DFT results

With hybrid DFT (HSE06), we obtain for CuAlSeS in Cc a calculated direct band gap of 2.69 eV and a calculated band gap with SOC of 2.68 eV. Calculations on Cs2Cu3NiF10 in P-1 with r²SCAN+U yield a calculated direct band gap of 2.71 eV. With hybrid DFT (HSE06), we obtain for MgIn2GeN4 in Pmn2_1 a calculated direct band gap of 2.22 eV. With hybrid DFT (HSE06), we obtain for pyrite-type manganese diselenide in Pa-3 a calculated direct band gap of 1.87 eV. In the lab, ZnCo2O4 (Fd-3m) shows a band gap of 1.3 eV (film, x-ray photoemission and absorption with optical spectroscopy). Calculations on spinel zinc cobaltite with hybrid DFT (HSE06) yield a calculated direct band gap of 4.04 eV. Calculations on CePaVO6 in P-31c with hybrid DFT (HSE06) yield a calculated direct band gap of 1.62 eV. With r²SCAN+rVV10, we obtain for LaSAt in R-3m a calculated direct band gap of 3.05 eV, a calculated band gap with SOC of 2.09 eV and a calculated direct gap Eg,dir with spin-orbit coupling included of 2.62 eV. Experiment gives ZnGa2Se4 (I-4) a band gap of 2.2 eV (defect chalcopyrite, 298 K, approximate). With r²SCANh, we obtain for defect chalcopyrite zinc gallium selenide (on the r2SCAN structure) a calculated direct band gap of 2.60 eV. Calculations on KNiAsO4·H2O in Pmn2_1 with hybrid DFT (HSE06) yield a calculated direct band gap of 5.15 eV. With hybrid DFT (HSE06), we obtain for Rb2MnFeH6 in P-3m1 a calculated direct band gap of 3.09 eV. Calculations on ZnNi4O5 in I4/m with r²SCAN+U yield a calculated direct band gap of 3.19 eV. Calculations on NaAg2LaCl6 in R-3 with hybrid DFT (HSE06) yield a calculated direct band gap of 4.82 eV and a calculated band gap with SOC of 4.72 eV. With hybrid DFT (HSE06), we obtain for La4CoCl5 in C2/m a calculated direct band gap of 0.76 eV and a calculated band gap with SOC of 0.49 eV. Experiment gives ZnIn2Te4 (phase not stated) a smallest direct gap of 1.87 eV (300 K, unpolarized reflection). Experiment gives ZnIn2Te4 (β, chalcopyrite type) a band gap of 1.4 eV. Calculations on ZnIn2Te4 in P-42m with hybrid DFT (HSE06) yield a calculated direct band gap of 1.53 eV, a calculated band gap with SOC of 1.22 eV and a calculated direct gap Eg,dir with spin-orbit coupling included of 1.22 eV. Calculations on Ag2HfTe3 in C2/m with hybrid DFT (HSE06) yield a calculated direct band gap of 1.16 eV, a calculated band gap with SOC of 0.89 eV and a calculated direct gap Eg,dir with spin-orbit coupling included of 1.10 eV. Calculations on Hg2SiO4 in Fddd with hybrid DFT (HSE06) yield a calculated direct band gap of 2.91 eV, a calculated band gap with SOC of 2.92 eV and a calculated direct gap Eg,dir with spin-orbit coupling included of 2.92 eV.